Calculated properties

Calculations on cubic TiSiO₄ (titanium orthosilicate) in No. 216 with rigid-ion Morse (force field) yield an average volume per atom of 20.0 A^3/atom.
Calculations on orthorhombic CsPbF₃ (cesium lead fluoride) in No. 62 with r2SCAN yield an average volume per atom of 22.2 A^3/atom. When CsPbF3 (Pm-3m) is measured, the volume is 21.77 Å³/atom (diffraction).
Calculations on rhombohedral Ba₆N₂Po₃ in No. 167 with r²SCAN+rVV10 yield an average volume per atom of 35.1 A^3/atom.
With r²SCAN+rVV10, we obtain for trigonal IrS₂ (iridium disulfide) in No. 164 (spin-restricted) an average volume per atom of 17.2 A^3/atom. Measurements on IrS2 (Pnma) find a volume of 16.54 Å³/atom (diffraction).
Calculations on monoclinic BiSbCl₂ in No. 12 with optB86b-vdW yield an average volume per atom of 30.6 A^3/atom.
Calculations on stannite-type copper zinc germanium sulfide with PBEsol yield an average volume per atom of 18.2 A^3/atom.
Calculations on orthorhombic AlB₂P₃ in No. 44 with PBEsol yield an average volume per atom of 14.1 A^3/atom.
Calculations on tetragonal Ni₆GeTe₂ in No. 107 with r2SCAN yield an average volume per atom of 14.4 A^3/atom.
With PBE+D3(BJ), we obtain for cubic potassium antimonide an average volume per atom of 36.5 A^3/atom. As measured, it has a volume of 38.29 Å³/atom (diffraction).
With PBE, we obtain for trigonal Zr₂Y₂Te₅ in No. 164 an average volume per atom of 30.0 A^3/atom.
With r2SCAN, we obtain for hexagonal InSmO₃ in No. 185 an average volume per atom of 14.7 A^3/atom.
With r2SCAN, we obtain for rhombohedral TaThN₃ in No. 167 an average volume per atom of 13.1 A^3/atom.
With PBE, we obtain for CsCl-type AuLu ((001) in-plane biaxial strain of +3%) an average volume per atom of 22.3 A^3/atom. Experiment gives unstrained AuLu (Pm-3m) a volume of 21.35 Å³/atom (diffraction).
Calculations on monoclinic RuCo₂Li₃O₆ in No. 5 with r²SCAN+U yield an average volume per atom of 9.1 A^3/atom.
Calculations on cubic K (potassium) in No. 229 (at 3 gigapascals) with PBEsol yield an average volume per atom of 48.1 A^3/atom. When K (Im-3m) at ambient pressure is measured, the volume is 71.77 Å³/atom (66 K, diffraction).
With WC, we obtain for trigonal NbTiCN in No. 156 an average volume per atom of 10.6 A^3/atom.
With r2SCAN, we obtain for orthorhombic Cu₂RaO₄ in No. 65 an average volume per atom of 17.3 A^3/atom.
With SevenNet-l3i5 (machine-learned potential), we obtain for trigonal CuPt₂ in No. 164 an average volume per atom of 14.4 A^3/atom.
Calculations on tetragonal HfCdCu₂Te₄ in No. 111 with r2SCAN yield an average volume per atom of 30.1 A^3/atom.
With r²SCAN+rVV10, we obtain for Na5Ag2Cl7 in I4/mmm an average volume per atom of 21.3 A^3/atom.
With PBE, we obtain for cubic PbY₃C in No. 221 an average volume per atom of 23.8 A^3/atom.
Calculations on B1 potassium fluoride (at 10 gigapascals) with PBEsol yield an average volume per atom of 15.4 A^3/atom. Experiment gives KF (Fm-3m) at ambient pressure a volume of 19.11 Å³/atom (diffraction).
With r2SCAN, we obtain for tetragonal Ta₂Si (ditantalum silicide) in No. 140 an average volume per atom of 16.0 A^3/atom.
With r2SCAN, we obtain for RaSn5 in P6/mmm an average volume per atom of 31.6 A^3/atom.
With PET-OMAD-S (machine-learned potential), we obtain for trigonal Sc₂InN₃ in No. 156 an average volume per atom of 14.6 A^3/atom.
With r²SCAN+rVV10, we obtain for orthorhombic TaRbS₃ in No. 33 an average volume per atom of 25.9 A^3/atom.
Calculations on tetragonal Hf₃Te₂ in No. 139 with r²SCAN+D4 yield an average volume per atom of 25.2 A^3/atom.
With PET-OMAD-S (machine-learned potential), we obtain for CdTl2Te4 in I-4 an average volume per atom of 35.0 A^3/atom.
With r2SCAN, we obtain for tetragonal ordered Sr₀.₅Ca₀.₅F₂ in No. 141 an average volume per atom of 14.8 A^3/atom.
Calculations on hexagonal Al₃Zr₄ in No. 191 with r2SCAN yield an average volume per atom of 19.8 A^3/atom.
Calculations on tetragonal Cu₅Ir₄Ta in No. 123 with PBE yield an average volume per atom of 13.6 A^3/atom.
Calculations on rhombohedral Fe₄Mn in No. 166 with r2SCAN yield an average volume per atom of 12.6 A^3/atom.